First-principles data

Crystal, Space group, Case, Method, Remark, Result, experiment
AuBaI3, "Cm, #8", -, DFT-r2SCAN, -, density ρ 5.19 g/cm³; E_compound − E_competing phases 74 meV atom⁻¹; cohesive energy 3.06 eV atom⁻¹, -
VTa3HfC5, "Cm, #8", -, DFT-r2SCAN, -, net magnetization 0.00 Bohr magnetons per atom, -
AgIO3, Pnma, -, DFT-HSE06, -, theoretical band gap 4.17 eV, AgIO3 (Pca21): band gap = 3.4 eV (approximate value)
Re2MoS4, "P-1, #2", -, DFT-r2SCAN, -, density ρ 7.30 g/cm³; cohesive energy 5.40 eV atom⁻¹, -
Be2CuPd, "Fm-3m, #225", -, DFT-r2SCAN, -, enthalpy of formation -0.32 eV atom⁻¹, -
AuSBr, "P21/c, #14", -, r²SCAN+D4, -, cell volume per atom 26.3 Å³ per atom, -
NbZrC2, "P4/mmm, #123", superlattice period 1 + 1, PBE+SOC, -, density of states within about 0.4 eV of the Fermi energy 0.307 states/eV per atom, -
TcNb3H8, "Pm-3m, #221", -, PBEsol with the coupling to phonons, -, electronic heat capacity coefficient γel 11.85 mJ/(mol K²), -
W2MoS3Se3, -, 2D slab, DFT-r2SCAN, doubtful: it includes the strain energy of another functional's geometry, mixing energy relative to isostructural WSSe and MoSSe sheets -1.895 meV atom⁻¹, -
zirconium silicate, "I41/amd, #141", under an applied pressure of 10 GPa, PET-OMAD-S (machine-learned potential), -, cell volume per atom 10.4 Å³ per atom, ZrSiO4 (I41/amd) at ambient pressure: volume = 10.91 Å³/atom (diffraction)
rock-salt NaBr, Fm-3m, -, r²SCAN+rVV10, -, theoretical band gap 4.99 eV, band gap = 7.5 eV (NaCl structure)
ordered PbZr0.5Ti0.5O3, "Pm, #6", "V(Pb)^0, periodic cell with 30 atoms", HSEsol, -, theoretical electronic gap between occupied and empty levels 2.058 eV, -
ordered Sn0.5Ge0.5S0.5Se0.5, "R3m, #160", -, DFT-HSE06, -, theoretical smallest direct gap 0.355 eV, -
Lu2RhIr, Fm-3m, -, DFT (LDA), -, net magnetization 0.00 Bohr magnetons per atom, -
iron(II) oxide, "C2/c, #15", -, r²SCAN+U, -, current spin polarization P (maximized over direction) 0.0 %; maximum altermagnetic spin splitting 0.00 eV; average altermagnetic spin splitting 0.000 eV; stabilization energy of the best altermagnetic state over the best non-altermagnetic state -6.7 meV per magnetic atom, -
α-Ta2C, P-3m1, at 6 GPa, DFT-PBEsol, -, single-crystal elastic constant C33 567.3 GPa; single-crystal elastic constant C44 148.2 GPa; VRH Poisson's ratio 0.275; polycrystalline longitudinal elastic wave velocity vl 5.729 km s⁻¹; transverse sound velocity vt of the polycrystalline aggregate 3.194 km s⁻¹; θD from the mean sound velocity 446.3 K, -
ReVCl6, "P-1, #2", -, r²SCAN+U+rVV10, -, highest magnetic moment on any atom 2.29 μB; saturation magnetisation μ_0M_s 0.00 T; energy of the lowest non-ferromagnetic order relative to the ferromagnetic state -183.7 meV per magnetic atom, -
Ac2O2Se, "Amm2, #38", -, DFT-PBE, -, net magnetization 0.00 Bohr magnetons per atom, -
InTaTi2, "P4/mmm, #123", -, PBEsol with the coupling to phonons, -, electronic heat capacity coefficient γel 12.56 mJ/(mol K²), -
bismuth sulfochloride, "Pnma, #62", -, DFT-r2SCAN, -, density ρ 5.63 g/cm³; E_compound − E_competing phases -35 meV atom⁻¹; cohesive energy 2.94 eV atom⁻¹, "density = 6.04 g/cm³ (298 K, X-ray)"
half-Heusler NiScSb, -, [001] axis strained uniaxially by +2.4%, PET-OMat-S+D3(BJ) (machine-learned potential), -, "average κL at 300 K 13.55 W/m·K; lattice thermal conductivity perpendicular to the c axis at 300 K 14.24 W/m·K; lattice thermal conductivity parallel to c (300 K) 12.18 W/m·K; mean phonon thermal conductivity κph at 300 K, excluding phonon-isotope scattering 14.00 W/m·K", "unstrained NiScSb (F-43m): thermal conductivity = 8.1 W/(m K) (295 K, measured total)"
RhBiBa2O6, "Fm-3m, #225", -, DFT-r2SCAN, -, cell volume per atom 15.1 Å³ per atom, -
barium diuranate, "I4/mmm, #139", -, DFT-r2SCAN, -, "theoretical smallest direct band-gap energy Eg,dir 1.77 eV", -
Ir4Lu3La, "P4/mmm, #123", -, DFT-r2SCAN, -, density ρ 15.20 g/cm³; E_compound − E_competing phases 72 meV atom⁻¹; cohesive energy 6.56 eV atom⁻¹; D(EF) 0.33 per eV per atom, -
ordered In0.2Ga0.4Al0.4As, "Cm, #8", "(010) slab, 8.2 Å thick film", DFT-HSE06, -, E_vac − E_CBM 3.79 eV, -
antifluorite lithium sulfide, -, -, DFT-PBEsol, doubtful, cell volume per atom 15.1 Å³ per atom, volume = 15.62 Å³/atom (diffraction)
Cr2NiGeO6, "R3, #146", -, DFT-r2SCAN, -, density ρ 5.72 g/cm³; E_compound − E_competing phases 27 meV atom⁻¹; cohesive energy 5.24 eV atom⁻¹, -
gadolinium fluorosulfide, "P4/nmm, #129", -, DFT-PBE, -, shear elastic modulus 50 GPa; Young's modulus 128 GPa, -
Mn2CaO4, "Fddd, #70", -, DFT-HSE06, -, net magnetization 0.00 Bohr magnetons per atom, -
sodium amide, "C2/c, #15", -, r²SCAN+D3, -, cell volume per atom 8.8 Å³ per atom, NaNH2 (Fddd): volume = 11.79 Å³/atom (diffraction)
CrLuB4, "Cmmm, #65", nonmagnetic calculation, DFT-PBE, -, density ρ 7.98 g/cm³; cohesive energy 6.23 eV atom⁻¹; D(EF) 0.09 per eV per atom, -
WMo3, P2/m, -, DFT-PBEsol, -, "density of states within about 0.2 eV of the Fermi energy 0.578 states/eV per atom; average vF 7.251 10⁵ m/s; G_VRH 135.1 GPa; VRH Young's modulus 351.0 GPa; polarization-averaged intraband plasma energy 8.325 eV; product of resistivity and electron mean free path, averaged over directions 6.453 10⁻¹⁶ Ω m²", -